Simulation summary

| Formula | Symmetry | Case | experimental value | Theory | Result |
|---|---|---|---|---|---|
| Mg2OSe | Pmmn | Se vacancy | - | r²SCAN with HSE06 band edges | charge-state transition level (2+/+) referenced to the VBM 1.72 eV; charge-state transition level (2+/+) under the CBM 1.85 eV; charge-state transition level (+/0) referenced to the VBM 2.31 eV; donor ionization energy (+/0) 1.26 eV; acceptor ionization energy (0/−) 3.56 eV; charge-state transition level (0/−) under the CBM 0.02 eV |
| Ba2Mg2As2O | I4/mmm | - | - | GGA-PBEsol | minimum optical phonon frequency ω_min at the Γ point (imaginary modes negative) 69.31 cm⁻¹ |
| Na3Th2PuN6 | C2/m | - | - | r²SCAN | EFG V_zz (Th) 62.8 ×10²¹ V/m²; asymmetry parameter of the electric field gradient at Th 0.10; magnitude of the Th quadrupole coupling constant 4719 MHz; max. NQR freq. (Th) 1413 MHz |
| Zn2InGaO5 | P63/mmc | - | electron mass 0.2 m_e (Seebeck coefficient against carrier density) | r²SCAN | effective mass of electrons in the (001) plane 0.24 m₀; conduction-band effective mass along c 0.23 m₀ |